Computed values

| formula | symmetry | case | expt. | theory | remark | result |
|---|---|---|---|---|---|---|
| tetragonal nickel rhodium germanide Ni<sub>12</sub>RhGe<sub>3</sub> | P4/mmm | - | - | r²SCAN | - | μ<sub>0M</sub> 0.33 T; spin polarization ratio at the Fermi level -57 % |
| monoclinic strontium zirconium titanium oxide Sr<sub>2</sub>ZrTiO<sub>6</sub> | C2/m | - | - | AM05 | - | calculated energy gap 2.65 eV |
| monoclinic rubidium promethium terbium oxide Rb<sub>2</sub>PmTbO<sub>4</sub> | P2/m | - | - | r²SCAN | - | hole effective mass m<sub>h</sub>* at 10° from [100] 1.9 m_0; hole effective mass along b 2.3 m_0; m* of holes at 10° from the normal to (001) 4.0 m_0 |
| orthorhombic Y<sub>4</sub>GaCSb | Cmcm | - | - | r²SCAN | - | C<sub>44</sub> 30.8 GPa; C<sub>55</sub> 74.3 GPa; C<sub>66</sub> 34.1 GPa |
| TiSe | P-6m2 | - | TiSe (P63/mmc): volume = 17.06 Å³/atom (diffraction) | r²SCAN+rVV10 | - | V/N 17.0 Å³ per atom |
| hexagonal barium strontium manganese oxide BaSrMn<sub>2</sub>O<sub>6</sub> | P6<sub>3</sub>/mmc | - | - | r²SCAN+U | - | ΔH<sub>f</sub> -2.54 eV/atom |
| orthorhombic calcium tin fluoride Ca<sub>3</sub>SnF<sub>2</sub> | Cmcm | +1.6% biaxial strain in the (001) plane, other dimensions held | - | WC | - | calculated energy gap 1.01 eV |
| monoclinic calcium iridium silicide Ca<sub>2</sub>Ir<sub>2</sub>Si | C2/c | conduction electrons | - | r²SCAN+SOC | The undoped crystal's own electrons and holes change the coefficient by 10 μV/K or more up to 10²¹ per cm³ at 300 K, up to 10²¹ at 600 K and up to 10²¹ at 900 K, and the second set's often at heavier doping and lower temperature too. Those values hang on the overlap, and on giving electrons and holes the same relaxation time. HSE06 gives these bands no gap | Seebeck coefficient at 600 K and a carrier concentration of 1e+18 cm⁻³ -16 μV/K; Seebeck coefficient at 600 K and a carrier concentration of 1e+19 cm⁻³ -16 μV/K; Seebeck coefficient at 600 K and a carrier concentration of 1e+20 cm⁻³ -16 μV/K; Seebeck coefficient at 600 K and a carrier concentration of 1e+21 cm⁻³ -12 μV/K |
| Li2WO4-IV | C2/c | - | Li2WO4 (R-3): Debye temperature = 205 K (powder, X-ray diffraction) | r²SCAN | - | maximum phonon frequency 935 cm-1; highest longitudinal-optic mode frequency at the Brillouin zone centre 935 cm-1; centroid of the phonon DOS 396 cm-1; Θ<sub>D</sub> from the first moment of the phonon DOS 760 K; largest phonon band gap 40 cm-1; phonon zero-point energy E<sub>ZP</sub> 73.7 meV atom⁻¹ |
| ErH3 | P-3c1 | conduction-band electrons | - | r²SCAN+SOC | The undoped crystal's own electrons and holes change the coefficient by 10 μV/K or more up to 10¹⁹ per cm³ at 300 K, up to 10²⁰ at 600 K and up to 10²⁰ at 900 K, and the second set's often at heavier doping and lower temperature too. Those values, of which some even have their sign reversed, hang on the gap, and on giving electrons and holes the same relaxation time. r2SCAN can close a real gap. In the DFT code and without spin-orbit coupling, HSE06 gives these bands a gap of 0.15 eV | Seebeck coefficient at 600 K and a carrier concentration of 1e+18 cm⁻³ 7 μV/K; Seebeck coefficient at 600 K and a carrier concentration of 1e+19 cm⁻³ -9 μV/K; Seebeck coefficient at 600 K and a carrier concentration of 1e+20 cm⁻³ -84 μV/K |
| P63/mcm Mn5Ge3(0001) on P-3m1 SnS2(0001) | - | - | - | r²SCAN+rVV10 with HSE06 band edges | this method failed a lab check: a barrier's change between two metals on one substrate | barrier height Φ<sub>Bn</sub> 0.912 eV; barrier height Φ<sub>Bp</sub> 1.37 eV |
| V2RuN | P63/mmc | - | - | r²SCAN | - | V/N 11.1 Å³ per atom |
| rhombohedral silver manganese titanium sulfide Ag<sub>3</sub>Mn<sub>3</sub>TiS<sub>8</sub> | R-3m | - | - | r²SCAN | - | maximum phonon frequency 312 cm-1; centroid of the phonon DOS 167 cm-1; Θ<sub>D</sub> from the first moment of the phonon DOS 321 K; largest phonon band gap 0 cm-1; phonon zero-point energy E<sub>ZP</sub> 31.1 meV atom⁻¹; isochoric specific heat capacity (298 K) 0.442 J/(g K) |
| Ca2YFe6As6 | I4/mmm | u: 6.6, j: 0.65, double counting: fixed, bands: pbesol, kelvin: 600 | - | PBEsol+DMFT at 600 K with U = 6.6 eV, J = 0.65 eV and a fixed double counting | - | DMFT magnetic-ion character of the band-edge states (lesser of the two edge values, 0 if there is no gap or a broad band defines it) 0.00 % |
| cubic intermetallic TiTaMoIr | F-43m | - | - | r²SCAN | metallic, and in good metals electrons carry most of the heat | Wiedemann–Franz electronic thermal conductivity at 300 K 66 W m-1 K-1; bulk modulus divided by modulus of rigidity 2.03; longitudinal speed of sound 5.50 km s⁻¹; speed of sound (transverse waves) 3.00 km s⁻¹; Debye-averaged speed of sound 3.34 km s⁻¹; Debye temperature 398 K; κ<sub>min</sub> 1.0 W m-1 K-1 |
| rhombohedral CsBrF<sub>6</sub> | R-3m | +2.25% biaxial strain in the (11-20) plane | - | r²SCAN | - | calculated direct band gap 4.231 eV |